Computed values

Task: estimate the r2SCAN meta-GGA result for Ba3 O6 Ru1 Sc1 (R-3c, #167) (remark: the magnetic order is undecided).
Answer: magnetic moment per atom 0.09 μB per atom

Q: What does r²SCAN with spin–orbit coupling give for Al1 Cr3 Se8 V1 (R3m, #160)?
A: The chromium orbital moment m_orb for S ∥ c is -0.005 μB, the vanadium orbital moment m_orb for S ∥ c is -0.027 μB, the orbital magnetic moment of chromium with spins along the a axis is -0.007 μB and the orbital magnetic moment of vanadium with spins along the a axis is -0.045 μB.

Task: estimate the r²SCAN+rVV10 result for S1 Sc4 Te5 (C2/m, #12) (remark: metallic, and in good metals electrons carry most of the heat).
Answer: Pugh's ductility index (B/G) 1.64, longitudinal sound velocity vL 3.89 km/s, sound velocity vT (shear mode) 2.26 km/s, Debye velocity 2.51 km/s, Debye characteristic temperature 247 K and amorphous limit of the lattice thermal conductivity 0.51 W/(m K)

Q: What does LMBJ give for double perovskite Sr2AlTaO6 (Fm-3m, #225)?
A: The calculated energy gap is 5.07 eV.

Task: estimate the GGA-PBEsol result for Na2BeGeSe3S (P1) (+1.5% biaxial strain in the (001) plane).
Answer: wavenumber of the lowest-lying optical phonon at the Brillouin zone centre (negative if imaginary) 61.76 cm⁻¹, direction-averaged optical dielectric constant 5.772 and orientationally averaged refractive index in the long-wavelength limit 2.403

Task: estimate the HSE06 hybrid DFT result for Cd1 Cs1 Cu1 F6 (Imma, #74).
Answer: calculated energy gap 3.10 eV

Q: What does r2SCAN meta-GGA give for Zr (R-3m, #166)?
A: The distance between nearest zirconium atoms is 3.18 Å.

Task: estimate the r²SCAN with HSE06 band edges result for a Zr-on-Sc substitution in calcite-type ScBO3 (remark: further charges may be stable).
Answer: zero-phonon line (ZPL) for hole capture at q = 0 5.32 eV

Q: What does r2SCAN meta-GGA give for F6 K2 Ti1 (P6_3mc, #186)?
A: The mh* (ab plane) is 14 m_e and the hole mass parallel to the c-axis is 12 m_e.

Q: What does r2SCAN meta-GGA give for Ge4 K10 S17 Zn4 (I-4m2, #119) (temperature: 300)?
A: The lattice contribution to the thermal conductivity at 300 K, maximized over direction (Boltzmann equation, r2SCAN functional) is 0.42 W/(m K), the average lattice thermal conductivity κL at 300 K without isotope scattering (Boltzmann transport equation, r2SCAN) is 0.40 W/(m K), the proportion of heat-carrying phonon scattering due to four-phonon interactions in an r2SCAN BTE calculation at 300 K is 15.1 %, the phonon MFP at 50% of cumulative κL at 300 K from the Boltzmann transport equation with r2SCAN is 9.2 nm, the κ_lat along the a axis at 300 K from the phonon Boltzmann equation in r2SCAN is 0.39 W/(m K) and the b-axis κl at T = 300 K obtained by solving the BTE with the r²SCAN functional is 0.39 W/(m K).

Q: What does MS-PBEl give for Ge3 N4 (I-43d, #220)?
A: The V/N is 11.3 Å^3/atom.

Task: estimate the r2SCAN meta-GGA result for Cu2CdSiS4 (Pmn21).
Answer: V/N 19.1 Å^3/atom
Measurements on Cu2CdSiS4 (Pmn21) find a volume of 19.24 Å³/atom (diffraction).

Q: What does r²SCAN+rVV10 give for In1 Se3 Y1 (R3m, #160)?
A: The in-plane conduction-band effective mass is 0.21 m_e, the density of states effective mass for electrons is 0.20 m_e, the 300 K effective density of conduction-band states NC is 2.3e+18 cm⁻³, the gap to the next-higher conduction band is 2.44 eV, the mh is 1.0 m_e and the density of states effective mass of holes is 2.3 m_e.

Task: estimate the r²SCAN+U shifted to the HSE06 gap result for Be3 Ge3 Mn4 O12 Se1 (P-43n, #218).
Answer: direct absorption onset at α = 10 μm⁻¹ 5.54 eV, direct optical absorption coefficient α at λ = 589 nm 0.00 per μm and maximum theoretical PV efficiency for a 0.5-micrometer-thick absorber (direct absorption only) 0.0 %

Q: What does r²SCAN+U+rVV10 give for Co1 Mn2 O6 (C2/m, #12)?
A: The Pugh's ductility index (B/G) is 1.60, the longitudinal sound velocity vL is 5.42 km/s, the sound velocity vT (shear mode) is 3.17 km/s, the Debye velocity is 3.51 km/s, the Debye characteristic temperature is 481 K and the amorphous limit of the lattice thermal conductivity is 1.4 W/(m K).

Q: What does r²SCAN+rVV10 shifted to the HSE06 gap give for Ag5 Cl8 K1 (P-1, #2)?
A: The calculated E_onset − Eg is 0.05 eV, the direct absorption onset at α = 10 μm⁻¹ is 0.63 eV and the maximum theoretical PV efficiency for a 0.5-micrometer-thick absorber (direct absorption only) is 16.6 %.